Calculated properties

PET-OMat-S (machine-learned potential) predicts that tetragonal Mn2GaAl2Pb (P4mm, #99) has a min. optical phonon freq. at Γ (imag. as negative) of 77.43 cm-1.
r2SCAN meta-GGA gives hexagonal ReP2 (P63/mmc, #194) a min. optical phonon freq. at Γ (imag. as negative) of 77.64 cm-1.
rev-vdW-DF2 gives AuCu3-type YPt3 a min. optical phonon freq. at Γ (imag. as negative) of 118.6 cm-1.
PBE+D3(BJ) gives cubic LaPb3 (Pm-3m, #221) a min. optical phonon freq. at Γ (imag. as negative) of 58.28 cm-1.
PET-OMat-S (machine-learned potential) predicts that PdAgSn2 (P-3m1) has a min. optical phonon freq. at Γ (imag. as negative) of 72.49 cm-1.
DFT (PBEsol) gives β-cobalt monoaluminide (+0.75% uniaxial strain parallel to [110]) a min. optical phonon freq. at Γ (imag. as negative) of 331.8 cm-1, an electron-phonon coupling constant λ of 0.064 and an electron mean free path λ (300 K) of 62.97 nm.
DFT (PBEsol) predicts that anatase titanium(IV) oxide (I41/amd, #141) (+1% (001) biaxial strain) has a min. optical phonon freq. at Γ (imag. as negative) of 121.5 cm-1, a mean κ_lat (T = 300 K) of 8.075 W/m-K, a phonon thermal conductivity κph in the plane normal to c at 300 K of 9.626 W/m-K, a κph ∥ c at 300 K of 4.975 W/m-K and a directionally averaged lattice thermal conductivity at 300 K without isotope scattering of 8.096 W/m-K. In the lab, TiO2 (I41/amd) shows a thermal conductivity of 13.9 W/(m K) (film, 345 nm, in the basal plane, 295 K, beam-offset time-domain thermoreflectance) and a thermal conductivity of 4.3 W/(m K) (film, 345 nm, along c, 295 K, time-domain thermoreflectance). In the lab, TiO2 (anatase, I41/amd) shows a thermal conductivity of 5.7 W/(m K) (300 nm polycrystalline sputtered film, through-thickness, electrical conductivity below 3 S/m, pulsed light heating thermoreflectance).
DFT (PBEsol) predicts that tetragonal SbBN2 (P-4m2, #115) has a min. optical phonon freq. at Γ (imag. as negative) of 183.0 cm-1.
PET-MAD-S 1.6 (machine-learned potential) predicts that tetragonal LaRuC (P4/nmm, #129) has a min. optical phonon freq. at Γ (imag. as negative) of 69.30 cm-1.
DFT (PBEsol) predicts that hexagonal diamond Si (P63/mmc) (-1.5% biaxial strain in the (0001) plane) has a min. optical phonon freq. at Γ (imag. as negative) of 92.92 cm-1.
optB88-vdW gives Ba2N (R-3m) (+3% biaxial strain in the (0001) plane, other dimensions held) a min. optical phonon freq. at Γ (imag. as negative) of 62.37 cm-1.
DFT (PBEsol) predicts that tetragonal LiBSnO4 (I-4, #82) has a min. optical phonon freq. at Γ (imag. as negative) of 191.2 cm-1, a one-third of the trace of the high-frequency dielectric tensor of 3.442, a mean κ_lat (T = 300 K) of 8.362 W/m-K, a phonon thermal conductivity κph in the plane normal to c at 300 K of 8.700 W/m-K, a κph ∥ c at 300 K of 7.685 W/m-K and a directionally averaged lattice thermal conductivity at 300 K without isotope scattering of 8.570 W/m-K.
MACE-MPA-0+D3(BJ) (machine-learned potential) predicts that trigonal YSc2N3 (P-3m1, #164) (-0.8% (0001) biaxial strain) has a min. optical phonon freq. at Γ (imag. as negative) of 155.7 cm-1.
DFT (PBEsol) gives alpha-elemental boron (-2% (0001) biaxial strain) a min. optical phonon freq. at Γ (imag. as negative) of 487.8 cm-1, a mean κ_lat (T = 300 K) of 129.1 W/m-K, a phonon thermal conductivity κph in the plane normal to c at 300 K of 104.2 W/m-K, a κph ∥ c at 300 K of 178.8 W/m-K and a directionally averaged lattice thermal conductivity at 300 K without isotope scattering of 151.9 W/m-K. In experiments on unstrained B (β, R-3m), the thermal conductivity is 0.27 W/(cm K) (single crystal, 290 K, averaged over crystal directions). In experiments on unstrained B (β-rhombohedral, R-3m), the thermal conductivity is 0.276 W/(cm K), or 27.6 W/(m K) (polycrystal, 300 K, recommended value, high purity).
EAM (force field) predicts that beta1-Cu3Al (Fm-3m, #225) (+0.8% (001) biaxial strain) has a min. optical phonon freq. at Γ (imag. as negative) of 212.5 cm-1.
DFT (PBEsol) predicts that trigonal NbTa2 (P-3m1, #164) has a min. optical phonon freq. at Γ (imag. as negative) of 96.37 cm-1, a phonon resistivity ρph perpendicular to c at T = 300 K of 19.38 μΩ cm, a c-axis electron-phonon resistivity at 300 K of 18.89 μΩ cm, an electron-phonon coupling constant λ of 0.915 and an electron mean free path λ (300 K) of 3.164 nm.